monoclinic Cs<sub>2</sub>KMn<sub>3</sub>F<sub>12</sub> (cesium potassium manganese fluoride) [C2/c], (0 0 1) facet, terminated by a half-occupied layer of K over Cs, from the bulk band edges by r2SCAN+U → surface electron affinity (EA) 3.2 eV
monoclinic Cs<sub>2</sub>CuAsO<sub>4</sub> [P2<sub>1</sub>/m] by r²SCAN → formation energy relative to the convex hull 0.0 meV per atom, energy of cohesion 4.01 eV per atom, ρ<sub>calc</sub> 4.59 g/cm^3
half-Heusler MnPdSb [F-43m] by r²SCAN → cell volume per atom 20 A^3/atom; vs observed: volume = 20.16 Å³/atom (diffraction)
cubic Ir<sub>2</sub>CuAl intermetallic [Fm-3m] by GGA-PBEsol → lowest zone-center optical phonon frequency (negative if imaginary) 135.3 cm^-1
cubic Nb<sub>6</sub>VGa intermetallic [Pm-3] by r²SCAN → optical dielectric constant (real part, 633 nm) -6.0, imaginary part of the relative permittivity at 633 nm 27
double perovskite WCoBa<sub>2</sub>O<sub>6</sub> by HSE06+D3 → formation energy from the elements -2.6 eV per atom
Sc2NiRh [P4/mmm] by r²SCAN → wavelength of the reflectance dip 500 nm, reflectance at the dip minimum 29 %
trigonal Hf<sub>3</sub>S<sub>4</sub>Se<sub>2</sub> [P31m] by rVV10 → CBM effective mass 0.59 m₀
Ti4Nb3 [I4/mmm], (110) surface, 6.9 Å film by HSE06 (remark: doubtful: it includes the strain energy of another functional's geometry) → surface energy per unit area 2.1 J/m^2
La8P3SeS4 [R-3m] by r2SCAN+rVV10 → wavelength of the reflectance dip 670 nm, reflectance at the dip minimum 4 %
monoclinic C<sub>3</sub>H<sub>12</sub>BN (trimethylamine borane) [P2<sub>1</sub>/c] by HSE06 → calculated band gap E<sub>g</sub> 7.6 eV
monoclinic ScSnF<sub>5</sub> (scandium tin fluoride) [C2/c] by r²SCAN → density of states effective mass for electrons 1.3 m₀, electron effective density of states (Nc) at 300 K 3.5e+19 per cm³, energy of the next conduction band above the lowest one 0.62 eV, hole effective mass m<sub>h</sub>* 2.1 m₀, hole DOS effective mass 2.4 m₀, effective density of states at the valence band edge at 300 K 9.5e+19 per cm³